formula  space group  system  experimental value  functional  remark  result
Hf₂Pd₉Cu  P4/mmm  -  -  DFT-r2SCAN  -  formation enthalpy -0.62 eV per atom
Y7FeI12  R-3  Sc substituting for Y (6-fold site), 1 in 14  -  PBEsol+DMFT  -  largest lasting magnetic moment of any d shell in the paramagnetic regime 0.074 Bohr magnetons; maximum short-time (τ = 0) d-shell moment 1.664 Bohr magnetons
Be2CdZn3Se6  P3m1  -  -  DFT-r2SCAN  -  lowest zone-center optical phonon frequency (negative if imaginary) 30.99 cm⁻¹; mean electronic dielectric constant ε_∞ 6.081; directionally averaged long-wavelength refractive index 2.466
Mn₃Ge  Pm3̄n  same cell size and shape as Mo₃Ge  unstrained Mn3Ge (hexagonal, P63/mmc): ordered moment 2 μB (for Mn, neutron diffraction)  DFT-HSE06  -  elastic stiffness constant C44 46.74 GPa; highest spin moment of any atom 3.947 Bohr magnetons; Hill-averaged Poisson ratio 0.250; longitudinal sound velocity v_l (polycrystalline) 5.355 km/s; transverse acoustic velocity v_T in polycrystalline form 3.091 km/s; Debye temperature derived from elastic moduli 416.1 K
Y6MoO12  R-3  Y vacancy  -  r2SCAN with HSE06 band edges  further charges may be stable  ZPL energy for hole capture by the 0 charge state 1.84 eV; reorganization energy for hole capture by the q = 0 defect 1.53 eV
BaNbS₃  P6₃/mmc  (101̄0) face  -  r2SCAN+rVV10  -  surface energy 0.43 J/m^2
Sr₇Sn₃N₂  Cmmm  -  -  DFT-r2SCAN  -  avg. Bader charge (Sr) 1.32 e; avg. Bader charge (Sn) -1.74 e; avg. Bader charge (N) -2.02 e
kesterite-type copper zinc tin selenide  -  (001) face, CuSn termination above 2 Se  -  DFT-r2SCAN  -  E_vac − E_F 3.77 eV
Ca₃Pd₂Ag₄  C2/m  -  -  DFT-r2SCAN  -  density of electronic states at ε_F 0.34 per eV per atom
SnVO4  I41md  -  -  r2SCAN+U  -  largest atom-resolved magnetic moment 0.84 Bohr magnetons; μ_0M_s 0.00 T; magnetic energy difference ΔE = E_other − E_FM (lowest-energy other order) -1 meV per magnetic atom
BiHg₄S₂Cl₅  P2₁  -  band gap 2.52 eV (powder, diffuse reflectance)  DFT-HSE06  -  computed smallest valence-to-conduction band separation at the same k-point 3.28 eV; computed energy gap including spin-orbit interaction 2.64 eV; computed direct band gap with SOC 2.68 eV
AgSb₅O₁₃  Cmcm  at 600 kelvin  -  DFT-r2SCAN  -  cubic anharmonic force as a percentage of the harmonic force at classical thermal displacements 19; 100 × τ_4ph⁻¹/τ_total⁻¹ for heat-carrying modes 20; percentage contribution of tunneling to thermal conductivity 31
RbLiAc2S4  Cmcm  -  -  r2SCAN+rVV10  -  m_e*[100] 0.38 m_0; m_e* along b 0.76 m_0; electron effective mass along c 2.0 m_0
Sr₃EuRhO₆  R3̄c  at 300 kelvin  -  DFT-r2SCAN  -  frequency at 50% cumulative lattice thermal conductivity for 100 nm grains 78 cm⁻¹; frequency at 90% cumulative lattice thermal conductivity for 100 nm grains 194 cm⁻¹
post-perovskite calcium metastannate  -  -  -  DFT-r2SCAN  -  density of states effective mass for electrons 0.35 m_0; CB effective density of states at 300 K 5.3e+18 cm⁻³; spacing of the two lowest CBs 2.12 eV; hole effective mass m_h* 3.4 m_0; hole DOS mass m_dh 8.5 m_0; effective DOS N_v (T = 300 K) 6.2e+20 cm⁻³
hexagonal MnTe(0001)/rhombohedral RbYS₂(0001)  -  -  -  r2SCAN+rVV10  -  work of separation W_sep 0.275 J/m^2; minimum interfacial distance 3.87 Å; interface dipole Δ 2.73 eV
BaLaMg₂Sn₂  P3̄m1  -  -  DFT-r2SCAN  -  zz component of the Ba electric-field-gradient tensor in its principal axis system -4.09 ×10²¹ V/m²; Ba-site field-gradient asymmetry parameter 0.00; absolute value of eQV_zz/h at the barium nucleus 23.4 MHz; highest ν_NQR(Ba) 11.7 MHz; zz component of the La electric-field-gradient tensor in its principal axis system 0.29 ×10²¹ V/m²; La-site field-gradient asymmetry parameter 0.00
antiperovskite Fe₃SnC  Pm3̄m  -  -  DFT-r2SCAN  -  unscreened Drude plasma frequency ħω_p 2.15 eV; percentage of solar radiation absorbed by an opaque slab 50 %; VLT (10 nm film) 27 %; absorptive part ε_2 of the interband dielectric function averaged from 800 to 2500 nm 29
Ba3AlSb3  Cmce  -  -  r2SCAN+rVV10  -  computed energy gap 0.72 eV
tetragonal PdS(101)/cubic CdTe(110) heterojunction  -  -  -  r2SCAN+rVV10 with HSE06 band edges  -  VBM of PdS relative to CdTe -0.47 eV; CBM of PdS relative to CdTe -0.88 eV
Y₂MnCrO₆  P2₁/c  (111) face, O termination above 2 O, O and O, from the bulk band edges  -  DFT-HSE06  -  surface ionization potential (IP) 6.21 eV
Cd₂Zn₄STe₂Se₃  Cm  -3% (001) biaxial strain  -  DFT-r2SCAN  doubtful: two programs disagree under PBEsol  strain energy E_s 16.97 meV atom⁻¹
BaAl₂GeO₆  C2/c  -  -  DFT-r2SCAN  -  elastic tensor component C46 4.9 GPa
Ti₄MnSe₈  R3̄m  -  -  PET-OMat-S (machine-learned potential)  without LO-TO splitting  highest Γ-point phonon frequency 301 cm⁻¹
Y3C4I2  C2/m  -  -  r2SCAN+D4  -  shear modulus G 15 GPa; E 40 GPa
γ-phosphorus(V) nitride  Imm2  -  -  DFT-r2SCAN  -  powder d_eff 3.62 pm/V; largest second-harmonic generation d coefficient for all-parallel polarisations 6.02 pm/V; Miller's ratio 0.064 pm/V
RbGa(HPO₃)₂  P6₃mc  -  -  DFT-r2SCAN  -  H–P nearest-neighbor distance 1.39 Å; P–O nearest-neighbor distance 1.52 Å; Ga–O nearest-neighbor distance 1.97 Å; Rb–O nearest-neighbor distance 3.02 Å
cubic Ge(100)/spinel ZnCr₂O₄(100)  -  -  -  r2SCAN+rVV10  -  minimum interfacial distance 1.82 Å; interface dipole Δ -0.620 eV
LaYIrGa  Amm2  -  -  DFT-r2SCAN  -  unscreened Drude plasma frequency ħω_p 3.63 eV; minimum unscreened plasma energy over polarizations 2.55 eV; lowest plasmon energy 12.87 eV; localised surface plasmon Q factor (−ε_1/ε_2) for 633 nm light 0.08; percentage of solar radiation absorbed by an opaque slab 43 %; VLT (10 nm film) 27 %
AgCu₂SnF₈  C2/m  -  -  r2SCAN+U  -  volume 14.1 Å³ per atom
Sr₄S₃  R3̄m  -  -  r2SCAN+rVV10  -  avg. Bader charge (Sr) 1.37 e; avg. Bader charge (S) -1.55 e
Rh6CuAl5  Cmmm  -  -  DFT-r2SCAN  -  compression modulus 215 GPa